formula & symmetry & case & experiment & method & remark & result \\
\hline
CaLaNiPd & Amm2 & - & - & DFT (r2SCAN) & - & real dielectric function ε$_{1}$(633 nm) 0.77; Im(ε) at 633 nm 17 \\
SrLaFeSnO$_{6}$ & #7 & at 600 K & - & r2SCAN+U & - & lattice thermal conductivity 2.3 W/m-K; isotopically pure lattice thermal conductivity 2.3 W/m-K; phonon thermal conductivity for a grain size of 100 nm 1.9 W/m-K; lattice contribution to the thermal diffusivity 0.75 mm²/s; isochoric heat capacity Cv 3.06 MJ/(m³ K); heat-capacity-weighted anharmonic linewidth-to-frequency ratio in percent 6.4 \\
K2NiF4-type Ba$_{2}$PbO$_{4}$ & - & holes in the valence band & - & r2SCAN + spin-orbit coupling & - & max. power factor/τ (T = 300 K) 39 ×10¹⁰ W/(m K² s); max. power factor/τ (T = 600 K) 54 ×10¹⁰ W/(m K² s); max. power factor/τ (T = 900 K) 58 ×10¹⁰ W/(m K² s) \\
Pb$_{2}$Sb$_{2}$O$_{4}$BrCl & #38 & +1.6% uniaxial strain along [001], other dimensions held & - & sX-LDA & - & calculated minimum direct band gap 2.580 eV \\
MgZnO2 & P-4m2 & +2% uniaxial strain along [001] & MgZnO2 (alloy, P63mc): band gap = 4.5 eV (film) & mBJ & - & calculated minimum direct band gap 3.788 eV \\
LaRhGa$_{2}$ & #63 & - & - & DFT (r2SCAN) & - & electronic density of states at the Fermi level N(E$_{F}$) 0.51 per eV per atom \\
CdS & #186 & Cd vacancy (VCd), site 2b at 1/3 2/3 0.83, in the growth that favours it most & - & r2SCAN+rVV10 with HSE06 band edges & further charges may be stable & ΔE$_{f}$(q = +2) with the Fermi energy at the VBM 1.34 eV; ΔE$_{f}$(q = +1) with the Fermi energy at the VBM 2.25 eV; ΔE$_{f}$(q = 0) with the Fermi energy at the VBM 2.69 eV; ΔE$_{f}$(q = -1) with the Fermi energy at the VBM 3.27 eV; ΔE$_{f}$(q = -2) with the Fermi energy at the VBM 4.48 eV \\
(331) Cs2NaSbCl6 double perovskite surface & No. 225 & - & - & r2SCAN+rVV10 & perhaps lowered by a distortion & specific surface energy 0.32 J/m2 \\
TiRu(110)/InP(110) stack & - & - & - & r2SCAN+rVV10 & this method failed a lab check: work of separation & work of separation W$_{sep}$ 2.65 J/m2 \\
LiAlSe2 & I-42d & Ge substituting for Al, 10% Ge & - & DFT (r2SCAN) & - & net spin magnetisation per cell 0.999 Bohr magnetons; maximum local spin moment 0.170 Bohr magnetons \\
GaAl$_{2}$Te$_{3}$ & #12 & - & - & HSE06 + spin-orbit coupling & - & intrinsic σ/τ along the most conductive axis at 900 K 9.2e-05 ×10¹⁸ per Ω m s; intrinsic conductivity per relaxation time σ/τ at 900 K along the second most conductive axis 6.7e-05 ×10¹⁸ per Ω m s; intrinsic conductivity per relaxation time σ/τ at 900 K along the least conductive axis 5.8e-05 ×10¹⁸ per Ω m s \\
C2H8CoMoN2O4 & P21/c & - & - & r2SCAN+rVV10 & - & mean net atomic charge of N from Bader analysis -1.15 e; mean net atomic charge of H from Bader analysis 0.23 e; mean net atomic charge of Co from Bader analysis 1.41 e; mean net atomic charge of Mo from Bader analysis 2.68 e; mean net atomic charge of C from Bader analysis 0.34 e; mean net atomic charge of O from Bader analysis -1.07 e \\